Computed values

* ScAlN2 in R-3m, -2.4% (0001) biaxial strain: PBEsol second-order elastic constant C33 580.1 GPa, second-order elastic constant C44 161.3 GPa, E_strain 21.14 meV atom⁻¹, average of the two in-plane principal stresses (tension taken as positive) -15.02 GPa, ν_VRH 0.222, aggregate compressional wave velocity VP 10.84 km/s
* Dion–Jacobson CsBa2Nb3O10: r²SCAN calculated Eg^dir 2.30 eV
* Li4ICl3 in Pm-3m: HSE06@PBE calculated band gap 6.52 eV
* LiCr3O8 in C2/m, double counting: following, kelvin: 600: PBEsol+DMFT at 600 K, paramagnetic PM-phase electronic gap within DMFT 1.5 eV, largest long-lived local moment along one axis in paramagnetic DMFT 2.8 μB, highest DMFT-calculated instantaneous local moment along the quantization axis 3.01 μB
* RbBeAs in C2/m: HSE06, of the electrons alone, at long wavelengths Δn 0.614, n 2.285
* fluorite CaF2: r²SCAN0 calculated band gap 10.67 eV [experimental value: band gap = 12.0 eV (approximate value)]
* NaSb3O4I2 in Amm2: r²SCAN crystallographic density Dx 5.84 g/cm3, signed distance to the hull of all other phases (positive above) 52 meV atom⁻¹, cohesive energy Ec 3.49 eV/atom
* fluorite CdF2 in Fm-3m: GW (G0W0 from PBEsol) calculated direct gap Eg,dir 6.157 eV [experimental value: smallest direct gap = 8.7 eV]
* ZrSe2S in P2_1/m: HSE06+D3 calculated band gap 1.01 eV
* Y(CO3)(OH) in P2_12_12_1: r²SCAN calculated Eg^dir 6.06 eV
* KCu3Te3 in Immm: r²SCAN+rVV10 crystallographic density Dx 5.57 g/cm3, signed distance to the hull of all other phases (positive above) 10 meV atom⁻¹, cohesive energy Ec 3.34 eV/atom, N(EF) 0.33 per eV per atom
* bcc W: PBEsol K0 327 GPa [experimental value: bulk modulus = 324 GPa]
* B1 NbC, at a pressure of 5 GPa: PET-OMAD-S (machine-learned potential) GH 143.1 GPa, aggregate Young's modulus Y (VRH) 368.6 GPa, second-order elastic constant C11 588.5 GPa, second-order elastic constant C12 141.0 GPa, second-order elastic constant C44 105.2 GPa, ν_VRH 0.288 [experimental value: NbC (Fm-3m) at ambient pressure: Young's modulus = 580 GPa, Poisson's ratio = 0.227; NbC (cubic, Fm-3m) at ambient pressure: shear modulus = 200 GPa (293 K); NbC (rock salt, Fm-3m) at ambient pressure: C11 = 620 GPa (single crystal), C12 = 200 GPa (single crystal), C44 = 150 GPa (single crystal)]
* Li2PdIn in F-43m: r²SCAN calculated band gap 0.00 eV
* HgCdSe2, (11-20) film, about 9 Å thick, with S for the outermost Se: HSE03 IP 6.18 eV
* Li2AuGa in F-43m: PBE magnetic moment 0.00 μ_B/atom
* FeGaO2I2, two-dimensional crystal: HSE06 (remark: doubtful: the k-points may have missed a band edge, or a crossing of bands) calculated band gap 1.66 eV
* Ni2GeSi, (001) film, about 12 Å thick (on the ordered crystal's own axes), with Ti for the outermost Ge: PBE mean nearest-neighbor separation 2.314 Å, height difference Δz between the highest and lowest atoms 9.490 Å, distance from a substituent to the closest unsubstituted atom of the slab 2.351 Å
* Bi2AuGeSe5 in P2/m: r²SCAN+rVV10 lowest optical phonon frequency 17 1/cm, frequency of the highest optical mode at the Γ point (LO–TO splitting included) 239 1/cm
* HfMoSi in Pnma, sheared by +6.75% between the [010] and [001] axes: PBE electronic DOS in a window of about ±0.4 eV centered on the Fermi energy 0.435 states/eV per atom
* GeAsS in P-3m1: r²SCAN+D4 average volume per atom 21.5 Å³ per atom
* SrRu2As2 in I4/mmm, uniaxial strain ∥ [100]: -3%, transverse dimensions constant: PBEsol (remark: without LO-TO splitting) top zone-centre optical mode 296 1/cm
* 3R-ScCuO2, +1% (10-10) biaxial strain: PBEsol lowest optical phonon frequency at Γ (imaginary shown as negative) 133.7 1/cm, basal-plane (⊥ c) lattice thermal conductivity at T = 300 K 15.92 W/m-K
* ScInAl2N4 in P4mm: PBEsol (remark: doubtful) static dielectric constant κ 336.8
* Lu2MgSe4 in P2/m: HSE06 calculated Eg^dir 1.98 eV
* tetragonal TiH2: PBEsol cell parameter a 3.176 Å, lattice parameter c 4.139 Å, crystallographic density Dx 3.967 g/cm3, mean nearest-neighbor separation 1.895 Å, shortest H–neighbor distance in the first coordination shell 1.895 Å, distance from H to its farthest first-shell neighbor 2.246 Å [experimental value: a = 4.44 Å (ε, face-centred tetragonal, face-centred tetragonal cell, cathodically formed hydride layer), density = 3.9 g/cm³ (tetragonal)]
* Ti2Cd in I4/mmm: r²SCAN lowest optical phonon frequency at Γ (imaginary shown as negative) 104.1 1/cm
* RbPb2F5 in I4/mcm: r²SCAN+rVV10 ΔEf -2.62 eV/atom
* hcp Zn in P6_3/mmc: LDA average volume per atom 13.0 Å³ per atom [experimental value: volume = 15.21 Å³/atom (diffraction)]
* MgScAlO4 in R3m: r²SCAN crystallographic density Dx 3.52 g/cm3
* BP containing 10^18 Be atoms/cm³, grown at 1100 °C and anion richness 0.7 (0 = anion-poor, 1 = anion-rich): r²SCAN (remark: in holes, at the solubility limit) doping limit in cm⁻³ (log10) 18.62
* Y2PS in P4/mmm: PET-OMAD-S (machine-learned potential) K0 94 GPa